{"formula": "trigonal CsNaNbF₆", "sg": "P-31c", "xc": "r2SCAN meta-GGA", "magnetisation [T]": 0.063}
{"formula": "monoclinic Mg₂Sn₂HgTe₅", "sg": "Cm", "xc": "r2SCAN meta-GGA", "volume [Å³/atom]": 29}
{"formula": "hexagonal CaCdPH", "sg": "P6₃mc", "case": "biaxial ε∥ = +2%, (0001) plane", "xc": "HSE06 hybrid DFT", "remark": "doubtful", "electron effective mass [m_e]": 0.46}
{"formula": "Ba2Nb2O7", "sg": "Cmc21", "xc": "r2SCAN meta-GGA", "spontaneous polarisation [μC/cm²]": 33.2, "switching barrier upper bound [meV/atom]": 3.0, "polar well depth upper bound [meV/atom]": 3.0, "ideal switching field upper bound [MV/cm]": 1.5, "non-polar reference's energy above the crystal [meV/atom]": 3.0}
{"formula": "orthorhombic GeS2", "sg": "Fdd2", "case": "holes", "xc": "HSE06 + spin-orbit coupling", "remark": "The holes are so heavy that they may hop rather than move in bands, which the calculation assumes", "Seebeck coefficient at 600 K (doping 1e+18 per cm³) [μV/K]": 822, "Seebeck coefficient at 600 K (doping 1e+19 per cm³) [μV/K]": 624, "Seebeck coefficient at 600 K (doping 1e+20 per cm³) [μV/K]": 426, "Seebeck coefficient at 600 K (doping 1e+21 per cm³) [μV/K]": 227}
{"formula": "rhombohedral FeScF₆", "sg": "R-3", "xc": "r2SCAN+U", "Neel temperature [K]": 5.7, "mean field temperature [K]": 7.1, "Curie Weiss temperature [K]": -9.0, "magnon bandwidth [meV]": 0.84, "fastest magnon speed [km/s]": 0.58}
{"formula": "rhombohedral MgCdTeSe", "sg": "R3m", "case": "Cd-on-Mg antisite defect (Cd_Mg), in the growth environment that most promotes this defect", "xc": "r2SCAN+rVV10 with HSE06 band edges", "remark": "Its formation energy is below zero at every Fermi level, so either the crystal takes up this defect in bulk, or a competing phase that would limit it isn't listed", "formation energy with Fermi level at valence band top (charge 0) [eV]": -0.20}
{"formula": "orthorhombic Sr₃Ga₂SnPb", "sg": "Imm2", "case": "at the lattice parameters of Sr₃Ga₂SnGe", "xc": "r2SCAN meta-GGA", "density of states within about 0.2 eV of the Fermi level [states/eV per atom]": 0.259}
{"formula": "rhombohedral BaTiO₃ (barium metatitanate)", "sg": "R-3", "xc": "r2SCAN meta-GGA", "lowest optical phonon at the zone centre (negative if imaginary) [cm⁻¹]": 110.1}
{"formula": "cubic CoRu₇", "sg": "Fm-3m", "xc": "DFT (PBEsol)", "density of states within about 0.2 eV of the Fermi level [states/eV per atom]": 0.987, "shear modulus (Hill average) [GPa]": 213.9, "Young's modulus (Hill average) [GPa]": 528.7, "elastic constant C11 [GPa]": 538.1, "elastic constant C12 [GPa]": 230.9, "elastic constant C44 [GPa]": 267.1}
{"formula": "tetragonal PrMnSi", "sg": "P4/nmm", "xc": "EV93", "magnetic moment [μB/atom]": 1.4}
{"formula": "HfZrO4", "sg": "Pc", "case": "La on Zr's site next to Y on Zr's site, an ordered alloy", "xc": "HSE06 hybrid DFT", "remark": "the host may rearrange around La_Zr–Y_Zr(+2); the host may rearrange around La_Zr(+2); the host may rearrange around Y_Zr(+1)", "binding energy (positive if they attract) (Fermi level at the host's own trapped hole's level) [eV]": 0.73}
{"formula": "Cu2CdSnSe4", "sg": "Pmm2", "experiment": "Cu2CdSnSe4 (I-42m): volume = 24.26 Å³/atom (diffraction)", "xc": "DFT (PBEsol)", "volume [Å³/atom]": 24}
{"formula": "La3AgN", "sg": "Cmcm", "xc": "r2SCAN+rVV10", "bulk modulus [GPa]": 56}
{"formula": "monoclinic CoPt₂Ge₄", "sg": "C2/m", "xc": "AM05", "density of states within about 0.2 eV of the Fermi level [states/eV per atom]": 0.342}
{"formula": "orthorhombic Ta₃RuN", "sg": "Cmcm", "xc": "r2SCAN meta-GGA", "volume [Å³/atom]": 14}